DFT results

SiCO4 (P2_1); PBEsol; energy of formation: -1.9 eV per atom
K2AuCrF6 (P-3m1); r2SCAN+U; density: 4.12 g/cm³; energy above competing phases: 191 meV/atom
YGaS3 (R3m); r2SCAN+rVV10; mean electron mass: 0.24 electron masses
anti-Ruddlesden-Popper Ba4Bi2O, (001) face; PBE; surface ionization energy: 2.9 eV
WMoCuAl5 (P4/mmm); r2SCAN; density of states within about 0.2 eV of the Fermi level: 0.094 states/eV per atom; shear modulus (Hill average): 115.0 GPa; Young's modulus (Hill average): 279.3 GPa; elastic constant C11: 274.2 GPa; elastic constant C12: 145.1 GPa; elastic constant C13: 74.91 GPa
KLiSiF6 (P-31c); r2SCAN, of the electrons alone, at long wavelengths; birefringence: 0.005; refractive index: 1.341
NaNi2TeO6 (C2); r2SCAN+U; density: 4.66 g/cm³; energy above competing phases: 36 meV/atom
WMoSSe3 (Cm); PBE+D3(BJ) (remark: doubtful); mean electron mass: 0.56 electron masses
NbCo2Al (P4/mmm), lattice fixed to that of NbRu2Al; PBEsol; mean distance to the nearest neighbour: 2.650 Å; mean distance from the Co site to its 14 nearest neighbours: 2.829 Å
LaCrGe3 (P6_3/mmc); PBE; lattice constant a: 6.214 Å; lattice constant c: 5.755 Å [expt.: a = 6.2, c = 5.766 Å (single crystal, 295 K, single-crystal X-ray diffraction)]
LiTaTeO6 (R3); r2SCAN; density: 6.71 g/cm³; cohesive energy: 5.29 eV/atom
Cs6O2Te (P31m); r2SCAN, of the electrons alone; birefringence: 0.023; refractive index: 1.914